{"compound": "orthorhombic Ba3 F10 Pa1", "space_group": "Cmcm, no. 63", "method": "r2SCAN", "width of the fully spin-polarized energy window below the VBM [eV]": 5.35, "energy separation between the spin-up and spin-down conduction band minima [eV]": 0.62}
{"compound": "orthorhombic Ag1 Br1 Cl2 Tl2", "space_group": "Cmcm, no. 63", "method": "r²SCAN+rVV10", "Tl 6s orbital occupancy per atom": 1.9, "normalized first moment of the occupied Tl 6s projected density of states about the VBM [eV]": -4.06, "Tl 6p orbital occupancy per atom": 0.8, "Ag 4d orbital occupancy per atom": 9.9, "normalized first moment of the occupied Ag 4d projected density of states about the VBM [eV]": -2.17, "Br 4p orbital occupancy per atom": 5.5}
{"compound": "MnInWO6", "space_group": "P42nm", "method": "r²SCAN+U", "remark": "has imaginary modes", "largest imaginary phonon frequency [cm-1]": -225, "ω_max [cm-1]": 846}
{"compound": "hexagonal C3 Si2 Ti1", "space_group": "P6₃mc, no. 186", "method": "SOGGA11", "elastic stiffness constant C13 [GPa]": 90.21, "elastic stiffness constant C33 [GPa]": 424.5, "elastic stiffness constant C44 [GPa]": 6.59, "Poisson's ratio (Hill)": 0.378, "aggregate compressional wave velocity V_P [km s⁻¹]": 8.883, "transverse sound velocity v_t of the polycrystalline aggregate [km s⁻¹]": 3.930}
{"compound": "tetragonal Gd1 Se4 Tl1", "space_group": "P4/nbm, no. 125", "method": "r²SCAN+rVV10", "valence-band separation E_v1 − E_v2 within the VBM spin channel [eV]": 0.00}
{"compound": "orthorhombic Al1 Co2 Tb2", "space_group": "Immm, no. 71", "method": "r2SCAN", "density [g/cm³]": 8.19}
{"compound": "Lu2Te3", "space_group": "Fddd", "method": "r²SCAN+rVV10", "hole effective mass along a [m₀]": 0.43, "m_h* along b [m₀]": 0.43, "hole effective mass along [001] [m₀]": 0.44}
{"compound": "Sr2VN3", "space_group": "C2/c", "method": "r2SCAN", "frequency of the highest polar LO mode [cm-1]": 964}
{"compound": "La2ZnIrO6", "space_group": "P21/c", "system": "(010) surface, ending in 2 O over La", "method": "r2SCAN", "tensile surface stress τ averaged over in-plane directions [N/m]": 0.9}
{"compound": "Pd3Pb", "space_group": "Pm-3m", "method": "PBEsol", "ΔE_f [eV/atom]": -0.30, "experiment": "formation enthalpy -118.4 kJ/mol (high-temperature direct synthesis calorimetry)"}
{"compound": "In2SiS5", "space_group": "P1", "method": "r²SCAN+rVV10", "density [g/cm³]": 3.68, "energy relative to competing phases [meV/atom]": 57, "atomization energy per atom [eV/atom]": 3.89, "electronic density of states at the Fermi level N(E_F) [per eV per atom]": 0.08}
{"compound": "(100)-oriented monoclinic Y₂WO₆ surface", "system": "half a plane of YO₂ termination above O, from the bulk band edges", "method": "r2SCAN", "surface electron affinity [eV]": 2.99}
{"compound": "triclinic Ga1 P1 S2 Se2", "space_group": "P1, no. 1", "method": "r²SCAN+rVV10", "energy above the ground-state hull [meV/atom]": 2, "atomization energy per atom [eV/atom]": 3.45, "density [g/cm³]": 3.73}
{"compound": "orthorhombic In3 La2 Zn1", "space_group": "Pmm2, no. 25", "method": "r2SCAN", "interband contribution to ε_2 at 0.5 eV": 39, "interband contribution to ε_2 at 0.75 eV": 26, "interband contribution to ε_2 at 1 eV": 20, "interband contribution to ε_2 at 1.25 eV": 25, "interband contribution to ε_2 at 1.5 eV": 30, "interband contribution to ε_2 at 2 eV": 17}
{"compound": "orthorhombic F10 O1 Re1 Sb1", "space_group": "Cmmm, no. 65", "method": "r²SCAN+rVV10", "shortest Re–O distance [Å]": 1.65, "shortest Re–F distance [Å]": 1.81, "shortest Sb–F distance [Å]": 1.87}
{"compound": "monoclinic I6 Mg1 Pu2", "space_group": "C2/m, no. 12", "method": "r²SCAN+rVV10", "m_e* [m₀]": 9.10}
{"compound": "hexagonal Ac1 Cl3", "space_group": "P6₃/m, no. 176", "system": "Ac interstitial, at the defect's most favorable μ limit", "method": "r²SCAN+rVV10 with HSE06 band edges", "formation energy ΔE_f with the Fermi level at the center of the bandgap [eV]": -3.93}
{"compound": "BaTiRuP2", "space_group": "I-4m2", "method": "r2SCAN", "reflectance at 450 nm [%]": 37, "reflectance at 550 nm [%]": 38, "reflectance at 633 nm [%]": 46, "reflectance at 650 nm [%]": 46}
{"compound": "monoclinic Au2 Pd3 Sn1", "space_group": "P2/m, no. 10", "method": "MACE-MPA-0 (machine-learned potential)", "Γ-point frequency of the computational cell's topmost phonon branch [cm-1]": 166.2}
{"compound": "(101̄0)-oriented rhombohedral Au2 Sr3 surface", "space_group": "R3̄, no. 148", "system": "Sr₂Au termination above Au", "method": "r2SCAN", "E_surf [J/m2]": 0.52}
{"compound": "tetragonal Pd6 Sc1 Ta1", "space_group": "P4/mmm, no. 123", "method": "r2SCAN", "mean Bader basin volume V_Bader of Sc [Å3]": 9.9, "mean Bader basin volume V_Bader of Ta [Å3]": 12.9, "mean Bader basin volume V_Bader of Pd [Å3]": 16.7}
{"compound": "triclinic Ca1 Cu1 F6", "space_group": "P1̄, no. 2", "method": "r2SCAN", "conduction-band density-of-states effective mass [m₀]": 15, "effective density of states in the conduction band at 300 K [per cm³]": 1.4e+21, "gap to the next-higher conduction band in the same spin channel [eV]": 0.55, "effective mass of a hole (m*_h) [m₀]": 7.6, "m*_DOS,h [m₀]": 13, "effective density of states at the valence band edge at 300 K [per cm³]": 1.2e+21}
{"compound": "hexagonal Ca1 Ge1 Mn3", "space_group": "P6/mmm, no. 191", "method": "r2SCAN", "maximum on-site magnetic moment [Bohr magnetons]": 3.45, "μ_0M [T]": 0.00, "abs(P(E_F)) [%]": 0.00, "energy gain of the FM state over the most stable alternative spin configuration [meV per magnetic atom]": -441}
{"compound": "tetragonal O6 Sc2 W1", "space_group": "P4₂/mnm, no. 136", "system": "substitutional N impurity at the O site, 8j site at (0.31, 0.31, 0.35)", "method": "r²SCAN with HSE06 band edges", "ZPL position for electron capture by a center of charge 0 [eV]": 2.72, "relaxation energy for electron capture in charge state 0 [eV]": 1.32, "avg. phonon energy (e⁻ capture at q = 0) [meV]": 62, "lower limit of the Huang-Rhys parameter for electron capture at q = 0": 21.3, "classical barrier for nonradiative electron capture in the 0 charge state [eV]": 0.37, "free-to-bound emission peak (radiative electron capture, initial q = 0) [eV]": 1.40}
{"compound": "monoclinic Cs1 O6 Se2 Sm1", "space_group": "C2/c, no. 15", "method": "r2SCAN", "V/N [Å^3/atom]": 17.6}
{"compound": "TaW2Ge", "space_group": "P42/n", "method": "r2SCAN", "magnetic moment per atom [μ_B/atom]": 0.00}
{"compound": "tantalum carbide (100) [Fm3̄m] on a silver aluminum telluride (103) [I4̄2d] substrate", "method": "r²SCAN+rVV10", "minimum interfacial distance [Å]": 2.06, "interface dipole (ID) [eV]": -1.67}
{"compound": "tetragonal B1 Ti2", "space_group": "I4/mcm, no. 140", "method": "r2SCAN", "magnetic moment per atom [μ_B/atom]": 0.00}
{"compound": "tetragonal Co1 In2", "space_group": "P4/mmm, no. 123", "method": "r2SCAN", "unscreened Drude plasma energy [eV]": 3.89, "lowest principal unscreened plasma frequency [eV]": 3.68, "lowest bulk plasmon energy [eV]": 12.38, "percentage of solar radiation absorbed by an opaque slab [%]": 48, "T_vis of a 10 nm film [%]": 24, "bandwidth of hyperbolic dispersion [eV]": 0.00}
{"compound": "BaCaSn2Cl8", "space_group": "P-1", "method": "r²SCAN+rVV10", "normalized first moment of the occupied Cl 3p projected density of states about the VBM [eV]": -2.24}
{"compound": "orthorhombic Mo1 Nb1 S8 Ta2", "space_group": "Pmm2, no. 25", "method": "r²SCAN+rVV10", "stiffness coefficient c44 [GPa]": 8.9, "stiffness coefficient c55 [GPa]": 72.2, "stiffness coefficient c66 [GPa]": 9.4}
{"compound": "monoclinic O9 Pb3 Ti2 Zr1", "space_group": "Cm, no. 8", "method": "r2SCAN", "spontaneous polarization P_s [μC/cm²]": 93.0, "upper bound on the polarization switching barrier [meV/atom]": 22.5, "polar well depth ΔE per atom (upper bound) [meV/atom]": 22.5, "upper bound on the ideal switching field [MV/cm]": 4.7, "E_nonpolar − E_polar [meV/atom]": 22.5}